DFT results

Ta2O3(TeO3)2 [P21/c], Ta on Te's site, site 4e at 0.46 0.06 0.83
functional: r2SCAN with HSE06 band edges
ZPL for capture of a valence-band hole (initial charge state 0): 3.14 eV
reorganization energy for hole capture by the q = 0 defect: 1.64 eV
mean phonon energy ħω for hole capture at q = 0: 47 meV
classical hole capture barrier (q = 0): 0.34 eV
PL band maximum ħω_max for radiative capture of a VBM hole in charge state 0: 1.50 eV
FWHM at 300 K of the luminescence from hole capture by a centre of charge 0: 0.77 eV

Ca2LaTaO6 [R-3, no. 148], at p = 5 GPa
functional: MACE-MPA-0 (machine-learned potential)
V/N: 14 Å3/atom

LaPd5Si [P4/mmm, no. 123]
functional: r2SCAN, with faces that a learned potential relaxed and DFT didn't
formation energy of a 5 nm nanoparticle from MLIP-relaxed slabs (no DFT relaxation): -0.525 eV atom⁻¹

Ti2Pd2Pt [Cmcm]
functional: r2SCAN meta-GGA
average QTAIM atomic volume of Ti: 9.6 Å3
average QTAIM atomic volume of Pd: 17.7 Å3
average QTAIM atomic volume of Pt: 22.2 Å3

NaSr2Zr2Zn8 [R3m, no. 160]
functional: r2SCAN+rVV10
V/N: 23 Å3/atom

Fe(BF4)3 [P63/m, no. 176]
functional: r2SCAN+U+rVV10
B/G: 1.73
longitudinal sound velocity: 4.05 km s⁻¹
sound velocity v_T (shear mode): 2.32 km s⁻¹
average elastic wave velocity v_m: 2.58 km s⁻¹
θ_D: 344 K
lower limit of lattice thermal conductivity: 0.97 W/(m·K)

GaAl2BAs4 [R3m, no. 160], neutral Al-on-As antisite defect (Al_As) (next to 1 Al and 3 B), 32-atom host supercell
functional: SOGGA
remark: doubtful: the moment doesn't fit the electron count, so bands are partly filled on this k-mesh
net spin magnetic moment per cell: 1.543 μB
maximum spin magnetic moment on a single atom: 0.081 μB

Sc2Au [P-62m, no. 189]
functional: r2SCAN meta-GGA
worst-axis ρ_0λ: 44.3 ×10⁻¹⁶ Ω m²

Sc11Nb3O24 [P1], O vacancy, site 1a at 0.47 0.15 0.01, in the growth that favours it most
functional: r2SCAN with HSE06 band edges
remark: further charges may be stable
charge-state +2 formation energy (E_F at the VB maximum): -5.48 eV
charge-state +1 formation energy (E_F at the VB maximum): -1.64 eV

Ba5Ga3Al2Sn [P-6m2, no. 187]
functional: r2SCAN meta-GGA
gallium electric field gradient (V_zz): 1.02 ×10²¹ V/m²
quadrupole asymmetry parameter for gallium: 0.82
Ga quadrupolar coupling constant C_Q (absolute value): 4.21 MHz
maximum gallium nuclear quadrupole resonance (NQR) frequency: 2.33 MHz
aluminum electric field gradient (V_zz): 0.88 ×10²¹ V/m²
quadrupole asymmetry parameter for aluminum: 0.00

walstromite (BaCa2Si3O9)
functional: r2SCAN meta-GGA
average QTAIM atomic volume of Ba: 23.9 Å3
average QTAIM atomic volume of Ca: 12.0 Å3
average QTAIM atomic volume of Si: 2.8 Å3
average QTAIM atomic volume of O: 15.9 Å3

Ti6GeTe2 [P-62m, no. 189]
functional: r2SCAN meta-GGA
E_f: -0.6 eV atom⁻¹

Sr2CoMoO6 [P21/c, no. 14]
functional: r2SCAN+U
E_above_hull: 0.0 meV atom⁻¹
density: 5.71 g/cm3

ZnGa2SiAs4 [I-42m]
functional: HSE06 hybrid DFT
calculated smallest valence-to-conduction band separation at the same k-point: 1.69 eV
calculated fundamental gap including spin–orbit effects: 1.61 eV

Na2Sr3ThS6 [C2/m, no. 12]
functional: r2SCAN+rVV10 shifted to the HSE06 gap
refractive index along the b axis at 589 nm: 2.22
real part of the refractive index at 589 nm with the electric field 7° off the a axis: 2.23
refractive index at 589 nm for light polarized nearly perpendicular to the ab plane: 2.25

L12 NbZn3
functional: r2SCAN meta-GGA
average partial charge on niobium by Bader partitioning: 0.84 e
average partial charge on zinc by Bader partitioning: -0.28 e

I-copper(I) tetrathiomolybdate [I-42m, no. 121]
functional: r2SCAN+rVV10
per-axis rms displacement of Cu atoms from equilibrium at 0 K: 0.050 Å
per-axis rms displacement of Mo atoms from equilibrium at 0 K: 0.036 Å
per-axis rms displacement of S atoms from equilibrium at 0 K: 0.054 Å

R-3 Mo3Te4(10-11) on Pmc21 ScAlN2(010) [wurtzite (10-10)]
functional: r2SCAN+rVV10
closest atomic contact across the interface: 2.08 Å
interface dipole barrier: 1.89 eV

a-GeAsS (atomic ratio Ge:As:S = 19:49:32)
functional: r2SCAN+rVV10
remark: a learned potential made the glass
electronic dielectric constant ε_el: 9.70
static dielectric constant ε_0: 13.1

Nb2CoPd [P4/mmm, no. 123]
functional: r2SCAN meta-GGA
average partial charge on niobium by Bader partitioning: 0.82 e
average partial charge on cobalt by Bader partitioning: -0.76 e
average partial charge on palladium by Bader partitioning: -0.89 e

In3Ga3Sb2AsP3 [Cm, no. 8]
functional: GGA-PBEsol
V/N: 26 Å3/atom

ordered Ba0.5Sr0.5Pb3 [R-3m, no. 166]
functional: r2SCAN meta-GGA
bulk modulus B_0: 31 GPa

ordered K0.5Li0.5BeF3 [C2/c, no. 15]
functional: r2SCAN meta-GGA
shortest Be–F distance: 1.51 Å
shortest Li–F distance: 1.99 Å
shortest K–F distance: 2.59 Å

VB [I41/amd]
functional: r2SCAN meta-GGA
V/N: 9 Å3/atom
measured: VB (Cmcm): volume 9.43 Å³/atom (diffraction)

Mg4Ag15Al [P4/mmm, no. 123]
functional: r2SCAN meta-GGA
plasma frequency ω_p: 7.79 eV
Fermi-surface rms average of v_F: 12.0 ×10⁵ m/s
ρ_0λ product: 10.0 ×10⁻¹⁶ Ω m²
smallest intraband plasma frequency: 7.72 eV
largest principal plasma frequency: 7.82 eV
resistivity scaling figure of merit ρλ for the best axis: 9.80 ×10⁻¹⁶ Ω m²

δ′-strontium metasilicate [P21/c, no. 14], native Sr interstitial (Sr_i), under the most favorable growth conditions for the defect
functional: r2SCAN with HSE06 band edges
remark: further charges may be stable
energy of defect formation with the Fermi level at the gap centre: 3.57 eV

ZrSn3SSe7 [P3m1, no. 156]
functional: rVV10
lowest optical-branch frequency at the BZ center (negative for an imaginary mode): 16.22 1/cm

VSi2 in contact with Si (110)
functional: r2SCAN with HSE06 band edges
remark: this method failed its lab check
Φ_Bn: 0.67 eV
Φ_Bp: 0.44 eV
measured: VSi2 on Si: Schottky barrier for electrons 0.65 eV (n-type)

In5BN3P3 [P3m1, no. 156]
functional: PET-MAD-S 1.6 (machine-learned potential)
Voigt–Reuss–Hill shear modulus: 38.53 GPa
Young's modulus (Voigt–Reuss–Hill average): 102.2 GPa
elastic stiffness c11: 139.8 GPa
elastic stiffness c12: 62.08 GPa
elastic stiffness c13: 69.66 GPa
elastic stiffness c33: 216.7 GPa

Pb4SnS5 [C2/m, no. 12]
functional: r2SCAN+rVV10
V/N: 26 Å3/atom

Sr2Pd4Sn3As [P-4m2, no. 115]
functional: r2SCAN meta-GGA
plasma frequency ω_p: 4.31 eV
Fermi-surface rms average of v_F: 6.08 ×10⁵ m/s
ρ_0λ product: 16.9 ×10⁻¹⁶ Ω m²
smallest intraband plasma frequency: 2.63 eV
largest principal plasma frequency: 4.94 eV
resistivity scaling figure of merit ρλ for the best axis: 12.7 ×10⁻¹⁶ Ω m²

Ti6NiPt5 [C2/m, no. 12]
functional: r2SCAN meta-GGA
E_f: -0.9 eV atom⁻¹